According to DFT-PBE, GaCrS3 in Fddd has a calculated band gap of 0.59 eV. At the DFT-HSE06 level, NbOBr₂ (niobium oxydibromide) in C2, #5 shows a calculated band gap of 1.81 eV. According to DFT-PBEsol, Zn₈BN in P3m1, #156 has a calculated band gap of 0.00 eV. At the r2SCAN+rVV10 level, WOCl₄ (tungsten tetrachloride oxide) in I4, #79 shows a calculated band gap of 2.11 eV. At the r2SCAN+rVV10 level, GdHCl in R-3m shows a calculated band gap of 0.00 eV. According to DFT (LDA), anatase titanium(IV) oxide (-0.75% biaxial strain in the (001) plane) has a calculated band gap of 2.04 eV. Experimentally, unstrained TiO2 (anatase, I41/amd) has a band gap of 3.3 eV. At the DFT-HSE06 level, KBiO2 in Cm shows a calculated band gap of 2.01 eV. At the DFT-r2SCAN level, CsAu₃Te₂ in P3̄m1, #164 shows a calculated band gap of 2.35 eV. According to DFT-r2SCAN, TaSe2 in Fd-3m has a calculated band gap of 0.00 eV. In the lab, TaSe2 (P63/mmc) shows a band gap of 0 eV (a metal, no gap). According to r2SCANh, cubic cadmium monosulfide in F4̄3m, #216 has a calculated band gap of 2.13 eV. Measurements on it find a band gap of 2.42 eV (sphalerite, 298 K). At the DFT-HSE06 level, AgSO3F in P21 shows a calculated band gap of 4.50 eV. At the DFT-HSE06 level, AlIn₂Ga₃As₆ in P31m, #157 (+4.5% shear strain between [11-20] and [0001]) (remark: doubtful: the step to a band edge, which was taken from another method's bands, may not hold here) shows a calculated band gap of 0.79 eV. At the DFT-HSE06 level, ReO3-type uranic oxide shows a calculated band gap of 3.24 eV. When it is measured, the band gap is 2.17 eV (experimental value quoted from Idriss). At the HSEsol level, Cs₄Sb₂I₃Cl₉ in P4mm, #99 shows a calculated band gap of 0.66 eV. According to DFT-HSE06, Cs₂S₂O₇ (caesium disulfate) in C2, #5 has a calculated band gap of 6.80 eV. At the DFT-r2SCAN level, Pb2YOsO6 in C2/m shows a calculated band gap of 0.58 eV.